Simulation summary

Q: What does DFT-r2SCAN give for TlSrIO6 (P312)?
A: The hull distance is 8 meV per atom, the cohesive energy Ec is 3.66 eV per atom, the theoretical density is 6.19 g/cm^3 and the heat of formation with spin-orbit effects included is -1.178 eV per atom.

Q: What does rVV10 give for C6H14N2Te10 (P-1)?
A: The average volume per atom is 17.9 Å³/atom.

Q: What does r2SCAN+U+rVV10 give for Rb2MgMnBr6 (R-3m)?
A: The hull distance is 14 meV per atom and the theoretical density is 3.99 g/cm^3.

Task: estimate the G0W0 from r2SCAN, before the exciton result for silver tellurite (P21/c).
Answer: computed fundamental gap from G0W0 without electron–hole interaction 3.36 eV

Q: What does r2SCAN+rVV10 give for rhenium(VI) oxytetrafluoride (C2/c)?
A: The average volume per atom is 13.6 Å³/atom.
In experiments on ReOF4 (C2/c), the volume is 14.83 Å³/atom (diffraction).

Task: estimate the DFT-r2SCAN result for Ti5WC6 (C2/m).
Answer: lightness (L*) 71, CIELAB a* -2, b* coordinate in CIELAB colour space -4 and C* value in CIELAB color space 4

Task: estimate the DFT-r2SCAN result for Sc5S7 (C2/m).
Answer: nearest-neighbour Sc–S distance 2.52 Å

Q: What does r2SCAN+rVV10 give for As2Te5 (C2/m)?
A: The Fermi-level DOS including spin-orbit effects is 0.04 per eV per atom.

Q: What does DFT-r2SCAN give for K3NaW2O8 (C2/c)?
A: The Pugh's ratio B/G is 1.77, the longitudinal sound velocity vL is 3.47 km/s, the shear-wave speed cs is 1.97 km/s, the average acoustic velocity is 2.19 km/s, the Debye temperature (ΘD) is 253 K and the κL,min is 0.62 W m⁻¹ K⁻¹.

Q: What does HSE12s give for cotunnite-type tin(II) chloride?
A: The computed lowest direct bandgap is 3.435 eV.
Experiment gives SnCl2 (Pnma) a band gap of 3.9 eV.

Q: What does DFT-HSE06 give for pentacalcium trialuminate (Cmc21)?
A: The computed electronic band gap is 5.99 eV.

Q: What does DFT-r2SCAN give for FrCuGaF6 (Imma)?
A: The hull distance is 0.0 meV per atom, the theoretical density is 5.65 g/cm^3 and the heat of formation with spin-orbit effects included is -2.634 eV per atom.

Q: What does HSE06 + SOC give for electrons in ZnAl2SeS3 (P1)?
A: The 300 K Seebeck coefficient when doped to 1e+18 carriers per cubic centimeter is -373 uV/K, the 300 K Seebeck coefficient when doped to 1e+19 carriers per cubic centimeter is -190 uV/K, the 300 K Seebeck coefficient when doped to 1e+20 carriers per cubic centimeter is -93 uV/K and the 300 K Seebeck coefficient when doped to 1e+21 carriers per cubic centimeter is -33 uV/K.

Q: What does DFT-r2SCAN give for Sr3In2O5F2 (I4/mmm)?
A: The theoretical density is 5.47 g/cm^3, the energy above the lowest-energy combination of other phases is 108 meV per atom and the cohesive energy Ec is 4.93 eV per atom.

Task: estimate the r2SCAN + SOC result for NaGaBr3 (P21/m).
Answer: spin-orbit-induced spin splitting in the valence band 0.00 meV, spin-splitting parameter α of the valence band 0.00 eV Å, conduction-band spin splitting 0.00 meV and conduction-band spin-splitting constant α 0.00 eV Å

Q: What does DFT-r2SCAN give for Sr3GeO5 (I4cm)?
A: The electron effective mass mn* (density of states) is 0.41 m0, the 300 K effective density of conduction-band states NC is 6.7e+18 cm^-3, the spacing of the two lowest CBs is 1.57 eV, the effective mass of holes is 2.1 m0, the valence band DOS mass is 12 m0 and the 300 K effective density of valence-band states NV is 1.1e+21 cm^-3.

Q: What does DFT-r2SCAN give for NbAu8 (I4/mmm)?
A: The ħω_p (intraband, unscreened) is 5.42 eV, the minimum Drude plasma frequency over polarization directions is 4.89 eV, the −ε1/ε2 at 633 nm is 0.63, the fraction of incident sunlight absorbed by an opaque specimen is 32 %, the daylight transmission at 10 nm thickness is 29 % and the spectral extent of optical hyperbolicity is 0.00 eV.

Task: estimate the r2SCAN+rVV10 result for Sr2CaS3 (Immm) (at 300 K).
Answer: cubic-to-harmonic force ratio in percent at classical thermal displacements 17, 4ph percentage of the scattering rate of heat-carrying modes 8 and wave-like tunneling share of κL in percent 1

Task: estimate the DFT-r2SCAN result for CaNi2Cu4 (I4/mmm).
Answer: average volume of calcium atoms by Bader partitioning 11.7 Å^3, average volume of nickel atoms by Bader partitioning 13.1 Å^3 and average volume of copper atoms by Bader partitioning 13.8 Å^3

Q: What does DFT-r2SCAN give for Mg3PdO2(BO3)2 (C2/m)?
A: The highest LO frequency of the IR-active modes is 1483 1/cm.

Q: What does DFT-r2SCAN give for Ag4InGa2 (P1)?
A: The Ag 4d contribution to N(EF) in states per eV per Ag atom is 0.049, the In 5s contribution to N(EF) in states per eV per In atom is 0.099, the In 5p contribution to N(EF) in states per eV per In atom is 0.37, the Ga 4s contribution to N(EF) in states per eV per Ga atom is 0.096 and the Ga 4p contribution to N(EF) in states per eV per Ga atom is 0.34.

Task: estimate the DFT-r2SCAN result for La3Ag2Zn7 (R-3m).
Answer: La 5d contribution to N(EF) in states per eV per La atom 1.16, La 4f contribution to N(EF) in states per eV per La atom 0.14, Ag 4d contribution to N(EF) in states per eV per Ag atom 0.046 and Zn 3d contribution to N(EF) in states per eV per Zn atom 0.012

Q: What does DFT-r2SCAN give for CuTcO4 (I-4)?
A: The average volume per atom is 20.6 Å³/atom.

Q: What does DFT-r2SCAN give for HfTi2Ni2Pd2As4 (Pm)?
A: The heat of formation is -0.75 eV per atom.